triclinic La2PdSiO6 (P-1, no. 2) by r2SCAN → ΔEf -2.9 eV atom⁻¹
WSSe/MoS2 vdW heterojunction by r2SCAN+rVV10 with HSE06 band edges (remark: this method failed a lab check: barrier for holes) → valence band step from WSSe to MoS2 -0.980 eV
rhombohedral ordered MgBr0.5Cl1.5 (R-3m, no. 166), substitutional O on the Cl site by r2SCAN+rVV10 with HSE06 band edges → emission bandwidth at 300 K for electron capture by a center of charge 0 0.65 eV
tetragonal La3RuN4F (I4/mcm, no. 140) by r2SCAN+rVV10 → volume per atom 15 Å3/atom
tetragonal TaNb2O6 (P42/mnm, no. 136) by r2SCAN → electronic density of states N(EF) with SO coupling 0.24 per eV per atom, cohesive energy including spin-orbit coupling 6.95 eV atom⁻¹
orthorhombic Lu7YO12 (I212121, no. 24) by r2SCAN (remark: signs depend on the cell's orientation) → piezoelectric strain constant d14 0.4 pC/N, piezoelectric strain constant d25 0.2 pC/N, piezoelectric strain constant d36 0.1 pC/N
Ti2Fe3Ge2 (R3m) by r2SCAN → magnetic moment 0.3 μ_B/atom
rhombohedral Ti3IrTe6 (R-3, no. 148) by HSE06 → computed band gap 0.0 eV
froodite (PdBi2) by PBEsol with spin–orbit coupling → electron-phonon interaction constant λel-ph 0.51, relative contribution of the three lowest phonon branches to λ 31 %, superconducting critical temperature Tc 0.61 K, anisotropic Tc 0.62 K, critical temperature Tc estimated with McMillan's equation 0.69 K, Allen-Dynes superconducting critical temperature 0.71 K [observed: electron–phonon coupling constant = 0.54 (alpha, monoclinic centrosymmetric, single crystal, by McMillan's formula, heat capacity with McMillan analysis), superconducting temperature = 1.7 K]
Rb2Tl2ZnF6 (C2/m) by r2SCAN shifted to the HSE06 gap → index of refraction for b-polarized light (589 nm) 1.65, n(589 nm) at 32° from c 1.66, principal refractive index at 589 nm (17° from a) 1.67
orthorhombic In2Al2NAs3 (Pmm2, no. 25), +2% uniaxial strain along [001], other dimensions held by HSE06 → density of states within about 0.2 eV of the Fermi energy 0.015 states/eV per atom
monoclinic Ca3La3AsP2S3 (Cm, no. 8) by HSE06 → highest Γ-point phonon frequency of the simulation cell 266.8 1/cm, mixing enthalpy with respect to R3m CaLaAsS and R3m CaLaPS 1.030 meV atom⁻¹
Ni2In3 on ZnS (001) by r2SCAN → interface energy per unit area 0.69 J/m^2
Fm-3m CaO (100) deposited on I-42d AgInS2 (110) by r2SCAN+rVV10 → separation work 0.584 J/m^2, shortest distance across the interface 2.15 Å, interface dipole barrier -2.25 eV
hexagonal Hf5Nb (P-62m, no. 189) by r2SCAN → density of states at the Fermi level 1.12 per eV per atom
orthorhombic TiMo2Sn (Ama2, no. 40) by r2SCAN → G 90.4 GPa, elastic modulus 235 GPa, Poisson's coefficient ν 0.30, ρ 8.91 g/cm^3, bulk modulus under hydrostatic loading 194 GPa, AU 0.32